| Compound | Space group | Case | Method | Remark | Result | measured |
|---|---|---|---|---|---|---|
| Sn2ZrS5Se | P3m1, trigonal | +0.8% equibiaxial strain in (0001) | PET-OMat-S+D3(BJ) (machine-learned potential) | - | frequency of the lowest Γ-point optical mode (negative values denote imaginary frequencies) 22.90 cm-1 | - |
| ScPtAg2 | P4/mmm | - | GGA-PBEsol | - | frequency of the lowest Γ-point optical mode (negative values denote imaginary frequencies) 88.07 cm-1 | - |
| GaTiSi | Cmcm, orthorhombic | at 6 gigapascals | r²SCAN | - | frequency of the lowest Γ-point optical mode (negative values denote imaginary frequencies) 119.3 cm-1 | - |
| Ga5PAsSb3 | R3m | -0.8% biaxial strain in the (10-10) plane | GGA-PBEsol | - | frequency of the lowest Γ-point optical mode (negative values denote imaginary frequencies) 34.12 cm-1 | - |
| ZrHf2Sc9 | Immm, orthorhombic | uniaxial [010] strain of -1.5% | r²SCAN | - | frequency of the lowest Γ-point optical mode (negative values denote imaginary frequencies) 72.48 cm-1 | - |
| PtCaN | P4_2/mmc, tetragonal | +1.5% equibiaxial strain in (110) | HSE | - | frequency of the lowest Γ-point optical mode (negative values denote imaginary frequencies) 56.95 cm-1 | - |
| Te | P3_221, trigonal | - | rVV10 | - | frequency of the lowest Γ-point optical mode (negative values denote imaginary frequencies) -30.04 cm-1 | - |
| TiS2 | P4_2/mnm, tetragonal | - | GFN1-xTB (tight binding) | doubtful: it relaxed to a cell whose proportions differ from the given one's by over 8% | frequency of the lowest Γ-point optical mode (negative values denote imaginary frequencies) 34.21 cm-1 | - |
| Ti2As | I4/mmm, tetragonal | - | GGA-PBEsol | - | frequency of the lowest Γ-point optical mode (negative values denote imaginary frequencies) 124.9 cm-1 | - |
| Te4Sb3AsBr4 | Cm, monoclinic | keeping the Te4Sb3AsI4 lattice | LDA | - | frequency of the lowest Γ-point optical mode (negative values denote imaginary frequencies) 39.88 cm-1 | - |
| Hg2Cd2Mg2TeS5 | C2, monoclinic | uniaxial [010] strain of -3% | MACE-MPA-0 (machine-learned potential) | - | frequency of the lowest Γ-point optical mode (negative values denote imaginary frequencies) 14.51 cm-1 | - |
| SnAuPdSc | F-43m, cubic | - | HSE | - | frequency of the lowest Γ-point optical mode (negative values denote imaginary frequencies) 69.32 cm-1 | - |
| CrZr7 | Cmmm, orthorhombic | - | r²SCAN | - | frequency of the lowest Γ-point optical mode (negative values denote imaginary frequencies) 33.98 cm-1 | - |
| Li2RbSb | R-3m, rhombohedral | - | GGA-PBEsol | - | frequency of the lowest Γ-point optical mode (negative values denote imaginary frequencies) 44.18 cm-1 | - |
| NiAs-type SnPt | P6_3/mmc, hexagonal | +0.8% equibiaxial strain in (11-20) | r²SCAN | - | frequency of the lowest Γ-point optical mode (negative values denote imaginary frequencies) 72.86 cm-1 | - |
| Mg2SrH6 | P-31m, trigonal | -2.25% equibiaxial strain in (11-20) | HSE | - | frequency of the lowest Γ-point optical mode (negative values denote imaginary frequencies) 88.42 cm-1 | - |
| ordered In0.2Ga0.8P0.4As0.6 | R3m, rhombohedral | -2.4% equibiaxial strain in (0001) | r²SCAN | - | frequency of the lowest Γ-point optical mode (negative values denote imaginary frequencies) 42.96 cm-1 | - |
| La2Zn5Ga3 | P-4m2 | - | GGA-PBEsol | - | frequency of the lowest Γ-point optical mode (negative values denote imaginary frequencies) 53.81 cm-1 | - |
| rhombohedral AlLaO3 | R-3c, rhombohedral | - | GGA-PBEsol | - | frequency of the lowest Γ-point optical mode (negative values denote imaginary frequencies) 27.71 cm-1; one-third of the trace of the high-frequency dielectric tensor 4.781; directionally averaged long-wavelength refractive index 2.187; linear birefringence (e-ray index minus o-ray index) -0.018 | electronic permittivity = 4.51 (perovskite, single crystal, FTIR reflectivity with factorized TO-LO fit), refractive index = 2 (single crystal, at 611 nm) |
| GaNiFe2 | I4/mmm, tetragonal | - | PET-OMat-S (machine-learned potential) | - | frequency of the lowest Γ-point optical mode (negative values denote imaginary frequencies) 161.1 cm-1 | - |
| CuPtF6 | R-3 | +2% uniaxial strain along [0001], other dimensions held | SevenNet-0 (machine-learned potential) | - | frequency of the lowest Γ-point optical mode (negative values denote imaginary frequencies) 90.78 cm-1 | - |
| AlNb3C | Pm-3m, cubic | - | PET-OMat-S (machine-learned potential) | - | frequency of the lowest Γ-point optical mode (negative values denote imaginary frequencies) 147.9 cm-1 | - |
| MgZr2Ti | P4/mmm | - | HISS+SOC | - | frequency of the lowest Γ-point optical mode (negative values denote imaginary frequencies) 118.2 cm-1 | - |
| GaCo2Hf | Fm-3m, cubic | - | HSE | doubtful | frequency of the lowest Γ-point optical mode (negative values denote imaginary frequencies) 164.8 cm-1 | - |